First-principles data

ZnPtO3 (R-3, no. 148) by DFT (r2SCAN) => static relative permittivity εs entering the polaron model 12.9
Bi4Te3Se3 (R3m) by r2SCAN+rVV10 => volume per atom 32.0 Å³/atom
cubic perovskite CsCdBr3 (Pm-3m) by DFT (PBEsol) => volume per atom 33.0 Å³/atom [lab value: volume 30.28 Å³/atom (diffraction)]
Y2MgCu2 (P4/mbm, no. 127) by DFT (PBE) => total magnetic moment per atom 0.00 μB/atom